formula, source, cell volume V
"C3H6ON10 (P21/c, Z = 4, 293 K, diffraction)", lab-measured, "808.3 Å³, or 10.10 Å³ per atom"
"HgI2 (red, HgI2 type (C13), P42/nmc, Z = 2)", lab-measured, "235 Å³, or 39.16 Å³ per atom"
"BaCdGe (P63/mmc, 6 atoms per cell, diffraction)", lab-measured, "179.9 Å³, or 29.99 Å³ per atom"
"Rb2Ni3S4 (Fmmm, 36 atoms per cell)", lab-measured, "801.4 Å³, or 22.26 Å³ per atom"
"PrCrO3 (Pnma, Z = 4, 300 K, neutron powder diffraction)", lab-measured, "230.6 Å³, or 11.53 Å³ per atom"
"Nb (bcc, Im-3m, 2 atoms per cell, 293 K, hydrogen-free)", lab-measured, "35.96 Å³, or 17.98 Å³ per atom"
"BH3C3O2F (P-1, 20 atoms per cell, 100 K, diffraction)", lab-measured, "186.7 Å³, or 9.34 Å³ per atom"
"CoSb3 (skutterudite, Im-3, 32 atoms per cell, 300 K, powder XRD Rietveld)", lab-measured, "737.5 Å³, or 23.05 Å³ per atom"
"Co4Nb2O9 (P-3c1, 30 atoms per cell, powder, 295 K, X-ray diffraction)", lab-measured, "326.9 Å³, or 10.90 Å³ per atom"
"Ba4Pb3O10 (I4/mmm, Z = 2, neutron powder diffraction)", lab-measured, "555.3 Å³, or 16.33 Å³ per atom"
"Y2O3 (cubic, Ia-3, 80 atoms per cell, X-ray diffraction)", lab-measured, "1192 Å³, or 14.90 Å³ per atom"
"CrBr3 (DO5, R-3, hexagonal axes, 24 atoms per cell)", lab-measured, "627 Å³, or 26.13 Å³ per atom"
"V2N (β, P-31m, Z = 3)", lab-measured, "95.64 Å³, or 10.63 Å³ per atom"
"YInCu2 (Fm-3m, 16 atoms per cell, diffraction)", lab-measured, "287.6 Å³, or 17.98 Å³ per atom"
"ScSb (rock salt, Fm-3m, Z = 4)", lab-measured, "200.2 Å³, or 25.03 Å³ per atom"
"ScB2 (hexagonal, P6/mmm, 3 atoms per cell)", lab-measured, "30.15 Å³, or 10.05 Å³ per atom"
"NdRhO3 (Pnma, Z = 4, 294 K, diffraction)", lab-measured, "240.3 Å³, or 12.01 Å³ per atom"
"MnO (rock-salt (NaCl type), Fm-3m, Z = 4)", lab-measured, "89.92 Å³, or 11.24 Å³ per atom"
"K3BiSe3 (P213, Z = 4, 100 K, diffraction)", lab-measured, "918.1 Å³, or 32.79 Å³ per atom"
"K2MgF4 (I4/mmm, 14 atoms per cell, 298 K, powder X-ray diffraction)", lab-measured, "207.9 Å³, or 14.85 Å³ per atom"
"MnFe2Al (Fm-3m, Z = 4, polycrystal, 295 K, X-ray diffraction)", lab-measured, "199.2 Å³, or 12.45 Å³ per atom"
"EuH12Br3O6 (P2/c, 44 atoms per cell, 293 K, diffraction)", lab-measured, "552.1 Å³, or 12.55 Å³ per atom"
"K4MoS3O14 (Pnma, 88 atoms per cell, 120 K, diffraction)", lab-measured, "1367 Å³, or 15.54 Å³ per atom"
"Tb5Sb3 (D8_8, P63/mcm, 16 atoms per cell)", lab-measured, "434.4 Å³, or 27.15 Å³ per atom"
"Ru (hcp, P63/mmc, 2 atoms per cell)", lab-measured, "27.02 Å³, or 13.51 Å³ per atom"
"Al2O3 (R-3c, hexagonal axes, 30 atoms per cell, diffraction)", lab-measured, "254.1 Å³, or 8.47 Å³ per atom"
"Sc2Co3Si (P63/mmc, Z = 2)", lab-measured, "167.5 Å³, or 13.96 Å³ per atom"
"Mo3Os (A15, Pm-3n, Z = 2)", lab-measured, "122.7 Å³, or 15.34 Å³ per atom"
"NiCl2 (R-3m, hexagonal axes, 9 atoms per cell)", lab-measured, "182.4 Å³, or 20.26 Å³ per atom"
"TiMn2 (C14, P63/mmc, Z = 4)", lab-measured, "160.6 Å³, or 13.38 Å³ per atom"
"CaCd2 (C14, P63/mmc, 12 atoms per cell)", lab-measured, "300.6 Å³, or 25.05 Å³ per atom"
"GdIr2 (Fd-3m, Z = 8, diffraction)", lab-measured, "430.4 Å³, or 17.93 Å³ per atom"